{"compound": "KNaO", "space_group": "Fddd", "method": "HSE06 hybrid DFT", "magnetic moment [μB per atom]": 0.00}
{"compound": "rhombohedral LiBi₂VO₆", "space_group": "R3", "method": "r2SCAN meta-GGA", "volume [Å³ per atom]": 12.4}
{"compound": "monoclinic ZnCoTe₂O₆", "space_group": "P2₁/c", "method": "PET-OMat, harmonic (on a structure that the potential relaxed and DFT didn't)", "lowest optical phonon at Γ (negative if imaginary) by a learned potential [cm⁻¹]": 54, "highest phonon at Γ without the LO shift by a learned potential [cm⁻¹]": 666, "lowest phonon among the waves that double the cell (negative if imaginary) by a learned potential [cm⁻¹]": 40, "most imaginary phonon (negative, or 0 if there is none) by a learned potential [cm⁻¹]": 0, "top of the phonon spectrum by a learned potential [cm⁻¹]": 686, "mean phonon frequency by a learned potential [cm⁻¹]": 292}
{"compound": "δ-TiH₂", "system": "at 4.5 GPa", "method": "MACE-MPA-0 (machine-learned potential)", "volume [Å³ per atom]": 6.9, "experimental value": "TiH2 (Fm-3m) at ambient pressure: volume 7.42 Å³/atom (diffraction)"}
{"compound": "tetragonal Zr₂TiPb", "space_group": "P4₂/mmc", "method": "DFT (PBE)", "density [g/cm³]": 8.37, "energy above competing phases [meV/atom]": 73, "cohesive energy [eV/atom]": 5.25, "states at Fermi level [per eV per atom]": 1.56}
{"compound": "rhombohedral KAuF₆", "space_group": "R-3m", "method": "r2SCAN meta-GGA", "magnetic moment [μB per atom]": 0.00}
{"compound": "cubic MnFe₂Co", "space_group": "Fm-3m", "method": "r2SCAN meta-GGA", "magnetic moment [μB per atom]": 2.70}
{"compound": "tetragonal ZrNBr", "space_group": "I-4m2", "method": "HSE06, on the structure from r2SCAN+rVV10, of the electrons alone, at long wavelengths", "refractive index in HSE06": 2.220, "birefringence in HSE06": 0.359}
{"compound": "tetragonal NaAlSi₂P₄", "space_group": "I-4", "method": "r2SCAN meta-GGA", "magnetic moment [μB per atom]": 0.00}
{"compound": "RuAl", "space_group": "P4/mmm", "system": "on the lattice of RuIr", "method": "DFT (PBEsol)", "resistivity times mean free path, ρλ (along c) [10⁻¹⁶ Ω m²]": 5.695}
{"compound": "rocksalt MgS", "space_group": "Fm-3m", "method": "r2SCAN meta-GGA", "calculated band gap [eV]": 3.45}
{"compound": "hexagonal ZnHfN₂", "space_group": "P6₃mc", "method": "r2SCAN meta-GGA", "density [g/cm³]": 9.36, "energy above competing phases [meV/atom]": -66, "cohesive energy [eV/atom]": 5.52}
{"compound": "rhombohedral Ca₄NiO₅", "space_group": "R-3m", "system": "transition: Néel", "method": "r2SCAN+U fit to orders", "mean-field Néel temperature by the fit to orders [K]": 54, "Curie-Weiss temperature by the fit to orders [K]": 49, "magnon bandwidth by the fit to orders [meV]": 20, "magnon speed by the fit to orders [km/s]": 1.0}
{"compound": "GaB3Sb4", "space_group": "P-43m", "method": "MS2", "formation energy [eV per atom]": 0.35}
{"compound": "rhombohedral Al", "space_group": "R-3m", "method": "PET-OMAD-S (machine-learned potential)", "volume [Å³ per atom]": 23.1, "experimental value": "Al (Fm-3m): volume 16.41 Å³/atom (diffraction)"}
{"compound": "KPt5(CN)11", "space_group": "P1", "method": "HSE06 hybrid DFT", "calculated least direct gap [eV]": 3.96, "calculated band gap with spin-orbit coupling [eV]": 3.61}
{"compound": "Ca2CeSi5", "space_group": "Amm2", "method": "r2SCAN meta-GGA", "formation energy [eV per atom]": -0.52}
{"compound": "CaBe(OH)4", "space_group": "Fdd2", "method": "r2SCAN+rVV10", "magnetic moment [μB per atom]": 0.00}
{"compound": "monoclinic Ca₂Pt₂Ge", "space_group": "C2/c", "method": "r2SCAN meta-GGA", "density [g/cm³]": 8.57, "cohesive energy [eV/atom]": 4.91, "states at Fermi level [per eV per atom]": 0.46}
{"compound": "rhombohedral LiTaO₂", "space_group": "R3m", "method": "r2SCAN meta-GGA", "density [g/cm³]": 9.52, "energy above competing phases [meV/atom]": 26, "cohesive energy [eV/atom]": 6.36}
{"compound": "monoclinic NbOI₂", "space_group": "C2", "system": "freestanding sheet, 1 layer", "method": "r2SCAN+D3(BJ)", "cleavage energy [J/m²]": 0.26}
{"compound": "orthorhombic Mn₂TlAsTe", "space_group": "Cmcm", "method": "r2SCAN meta-GGA", "density [g/cm³]": 6.53, "energy above competing phases [meV/atom]": 21, "cohesive energy [eV/atom]": 3.16}
{"compound": "orthorhombic ScOF", "space_group": "Imma", "method": "HSE06 hybrid DFT", "calculated band gap [eV]": 5.98}
{"compound": "tetragonal MnRuSb", "space_group": "P4/nmm", "system": "double counting: fixed, kelvin: 600", "method": "PBEsol+DMFT at 600 K with a fixed double counting", "magnetic ions' share of the states at the poorer edge of the gap by DMFT, taken as 0 if there is no gap or a wide band sets it [%]": 0.0}
{"compound": "orthorhombic KAg₃O₂", "space_group": "Ima2", "method": "r2SCAN meta-GGA", "magnetic moment [μB per atom]": 0.00}
{"compound": "GaAl3N4", "space_group": "C2/m", "system": "+1% biaxial strain in the (001) plane", "method": "DFT (PBEsol)", "hole mass (harmonic mean over directions) [m_e]": 0.494, "energy relative to the unstrained cell [meV/atom]": 2.396, "mean in-plane stress, positive in tension [GPa]": 3.877}
{"compound": "tetragonal SrAg₂As₂", "space_group": "I4/mmm", "method": "r2SCAN+rVV10", "magnetic moment [μB per atom]": 0.00}
{"compound": "rhombohedral PdMgF₆", "space_group": "R-3", "method": "PET-OMAD-S (machine-learned potential)", "elastic constant C44 [GPa]": 48.07, "Poisson's ratio (Hill average)": 0.159, "longitudinal speed of sound in a polycrystal [km/s]": 4.170, "transverse speed of sound in a polycrystal [km/s]": 2.656, "elastic Debye temperature [K]": 376.8}
{"compound": "orthorhombic RbBr₂Cl", "space_group": "Pmc2₁", "method": "HSE06 hybrid DFT", "calculated band gap [eV]": 3.14}
{"compound": "half-Heusler ScNiSb", "space_group": "F-43m", "method": "HSE06 hybrid DFT", "calculated band gap [eV]": 0.40, "experimental value": "band gap 0.38 eV (Arrhenius fit of resistivity)"}
{"compound": "cubic Ca₃Ag", "space_group": "Pm-3m", "method": "r2SCAN meta-GGA", "remark": "doubtful: it includes the strain energy of another functional's geometry", "formation energy [eV per atom]": 0.01}
{"compound": "orthorhombic HgAlS₂", "space_group": "Amm2", "method": "r2SCAN+rVV10", "remark": "without LO-TO splitting", "highest zone-center phonon [cm⁻¹]": 468}